r2SCAN+DMFT at 600 K with a fixed double counting, paramagnetic run on NiPd₇ (Fm3̄m), double counting: fixed, bands: r2scan, kelvin: 600 finished: charge gap of the paramagnetic DMFT solution = 0.0 eV, largest dynamically screened local magnetic moment along a single axis in the paramagnetic phase (DMFT) = 0.84 μ_B, largest single-axis instantaneous local moment from dynamical mean-field theory = 1.03 μ_B
HSE06+BSE run on calcium oxide, ε_[110] = -2.4%, uniaxial finished: ground-state direct-exciton binding energy = 0.469 eV, EX (lowest bright state) = 5.141 eV, index of refraction at 589 nm (excitons included) = 2.018; vs experiment: unstrained CaO (Fm-3m): refractive index 1.837 (at 600 nm)
hybrid DFT (HSE06) run on Cu3Au-type HfPt₃ finished: lowest q = 0 optical phonon frequency ν_opt (minus sign if imaginary) = 114.4 cm^-1
DFT (r2SCAN) run on MoRhSi (Pnma) finished: molybdenum 4d density of states at the Fermi energy per eV per molybdenum atom = 0.47, rhodium 4d density of states at the Fermi energy per eV per rhodium atom = 0.19, silicon 3p density of states at the Fermi energy per eV per silicon atom = 0.048
r2SCAN + spin-orbit coupling run on BaBi₂Al₂O₇ (R32) finished: valence-band spin splitting Δv = 0.00 meV, conduction-band spin splitting Δc = 44 meV
DFT (r2SCAN) run on 2H-molybdenum disulfide, (C_S + Cl_S) complex finished: (+/0) charge transition level above the VBM = -0.07 eV, (0/−) charge transition level above the VBM = 0.44 eV
DFT (r2SCAN) run on LaAu2GaAl (P4/nmm) finished: lightness in the CIE L*a*b* color space = 80, a* value = -3, b* = 8, CIELAB chroma C* = 9
DD-RSH-CAM run on wurtzstannite Cu₂HgGeS₄, point defect La_Hg finished: (+/0) charge transition level below the CBM = 0.01 eV
r2SCAN+rVV10 run on Na₂CaPuBr₈ (P2/m) finished: E_hull = 37 meV per atom, atomization energy per atom = 3.47 eV atom⁻¹, density = 4.19 g cm⁻³, formation enthalpy with spin-orbit coupling = -1.805 eV atom⁻¹
DFT (r2SCAN) run on CaLaON (P4/mmm) finished: modulus of rigidity (G) = 72.2 GPa, Young's modulus = 181 GPa, Poisson's ratio = 0.25, density = 5.22 g cm⁻³, B = 121 GPa, universal elastic anisotropy (AU) = 0.03
hybrid DFT (HSE06) run on Ag2BiSbSe4 (Imma), N on Se's site, site 8h at 0 0.0 0.25 finished: (0/−) charge transition level above the VBM = 0.00 eV, (0/−) charge transition level below the CBM = 0.66 eV
r2SCAN+rVV10 run on Sr₃Cu₂Sb₄ (C2/m) finished: 46 component of the elastic stiffness tensor in Voigt notation = 7.3 GPa
DFT (r2SCAN) run on Ni7Sn2GeAs2 (I4/mmm) finished: plasma frequency = 4.00 eV, vF,rms = 5.56 ×10⁵ m/s, electrical resistivity times electron MFP = 18.2 ×10⁻¹⁶ Ω m², minimum plasma frequency = 1.42 eV, plasma frequency along the direction where it is highest = 4.79 eV, product of resistivity and electron mean free path along the most favourable axis = 12.7 ×10⁻¹⁶ Ω m²
HISS run on Nb₅Cr (Cmmm), at a pressure of 5 GPa finished: density of states within about 0.2 eV of the Fermi energy = 0.886 states/eV per atom
DFT (r2SCAN) run on Zr₄BN₃ (Pm3̄m), dilute Ni impurity (remark: it replaces B; with a chemical potential of -1.42 eV for the replaced atom) finished: enthalpy of solution from the pure element = 0.76 eV
DFT (PBEsol) run on Mg₂SrS₃ (P3̄m1) finished: bulk modulus = 68 GPa
DFT (r2SCAN) run on Rh₃ZnGa₂ (P3̄m1) finished: minimum rhodium–gallium bond distance d_min = 2.56 Å, minimum rhodium–zinc bond distance d_min = 2.59 Å
DFT (r2SCAN) run on RbKSe6 (C2/m) finished: lowest q = 0 optical phonon frequency ν_opt (minus sign if imaginary) = -34.78 cm^-1
r2SCAN+U run on Cu2FeV3(PO4)6 (P1) finished: net magnetization = 0.1 μB per atom
DFT (PBEsol) run on Ta₃MoSnP₃ (Amm2) (remark: doubtful) finished: electron-phonon coupling strength λ = 0.409, electron mean free path (EMFP) at room temperature = 3.447 nm
DFT (r2SCAN) run on LaNiZnSn₂ (P4/nmm) finished: unsigned quadrupole coupling constant (QCC) of Ni = 5.19 MHz, highest zero-field quadrupole resonance frequency of the Ni nuclei = 2.59 MHz, zz component of the Zn electric-field-gradient tensor in its principal axis system = -3.43 ×10²¹ V/m², electric field gradient asymmetry η at the zinc nucleus = 0.00, unsigned quadrupole coupling constant (QCC) of Zn = 10.1 MHz, highest zero-field quadrupole resonance frequency of the Zn nuclei = 3.04 MHz
DFT (r2SCAN) run on Ca2Pd3Au9 (C222) finished: density of states at the Fermi level = 0.21 per eV per atom
r2SCAN + spin-orbit coupling run on ZrCuSiAs (P4/nmm), n-type carriers (remark: The undoped crystal's own electrons and holes change the coefficient by 10 μV/K or more up to 10²¹ per cm³ at 300 K, up to 10²¹ at 600 K and up to 10²¹ at 900 K, and the second set's often at heavier doping and lower temperature too. Those values hang on the overlap, and on giving electrons and holes the same relaxation time. r2SCAN can close a real gap. HSE06 gives these bands no gap) finished: maximum power factor divided by relaxation time at 900 K = 6.7 ×10¹⁰ W/(m K² s)
DFT (r2SCAN) run on BaHg(SeO₃)₂ (R3̄) finished: mn* parallel to the (001) plane = 0.99 mₑ, c-axis electron effective mass = 3.3 mₑ